Calculated properties

Li<sub>3</sub>Sb [Fm-3m] (at 4.5 GPa) was studied in GGA-PBEsol, where its volume equals 15.3 Å³/atom. Experimentally, Li3Sb (Fm-3m) at ambient pressure has a volume of 17.64 Å³/atom (diffraction).

Cr<sub>2</sub>Sc<sub>3</sub>Si<sub>3</sub> [Cmcm] (double counting: fixed, kelvin: 600) was studied in PBEsol+DMFT at 600 K with a fixed double counting, paramagnetic, where its charge gap of the paramagnetic DMFT solution equals 0.0 eV, its largest long-lived local moment along one axis in paramagnetic DMFT equals 2.6 Bohr magnetons and its maximum DMFT instantaneous local moment √⟨m_z²⟩ equals 3.14 Bohr magnetons.

CuNaRb<sub>2</sub>S<sub>2</sub> [Ibam] was studied in r2SCAN+rVV10, where its formation energy equals -1.02 eV/atom.

Rb2CrBr2Cl2 [Cmce] was studied in r2SCAN+rVV10, where its calculated direct gap E<sub>g</sub>^dir equals 0.76 eV.

Within HSE06 hybrid DFT, HgS<sub>3</sub>Zn<sub>2</sub> [Cmc2<sub>1</sub>] is found to have a formation energy of -0.72 eV/atom.

Within PET-MAD-S 1.6 (machine-learned potential), Sr2ZnN2 [I4/mmm] (+2.25% biaxial strain in the (001) plane) is found to have a lattice thermal conductivity at room temperature, averaged over x, y and z of 4.010 W m⁻¹ K⁻¹, a κ<sub>L</sub> perpendicular to c at room temperature of 3.664 W m⁻¹ K⁻¹, a lattice thermal conductivity in the c direction at room temperature of 4.702 W m⁻¹ K⁻¹ and a mean κ<sub>lat</sub> of the monoisotopic crystal at room temperature of 4.073 W m⁻¹ K⁻¹.

Within HSE06 hybrid DFT, KAuSe [Pmma] is found to have a calculated band-gap energy of 2.51 eV.

Ge<sub>3</sub>Li<sub>3</sub>Mg<sub>2</sub>Pd<sub>3</sub> [P3m1] was studied in GGA-PBEsol, where its volumetric mass density equals 6.01 g/cm3 and its electronic density of states at the Fermi level N(E<sub>F</sub>) equals 0.31 per eV per atom.

V3Co2N [P4132] was studied in GGA-PBEsol, where its formation energy equals -0.59 eV/atom.

AlB2-type B<sub>2</sub>Ti [P6/mmm] was studied in r2SCAN meta-GGA, where its ħω_p (minimum over directions) equals 3.59 eV, its maximum directional plasma frequency ω<sub>p</sub>,max equals 3.74 eV, its rms Fermi velocity equals 5.78 10⁵ m/s, its resistivity × mean free path (ρλ) equals 23.0 10⁻¹⁶ Ω m², its product of bulk resistivity and mean free path along the most favourable axis equals 21.6 10⁻¹⁶ Ω m² and its (ρλ)_max (worst axis) equals 26.2 10⁻¹⁶ Ω m².

BHgO<sub>2</sub> [P2<sub>1</sub>/c] was studied in r2SCAN+rVV10, where its net magnetic moment μ equals 0.00 μB/atom.

Within r2SCAN+rVV10, Mn<sub>4</sub>S<sub>5</sub>Zn [R3m] is found to have a volume of 20.7 Å³/atom.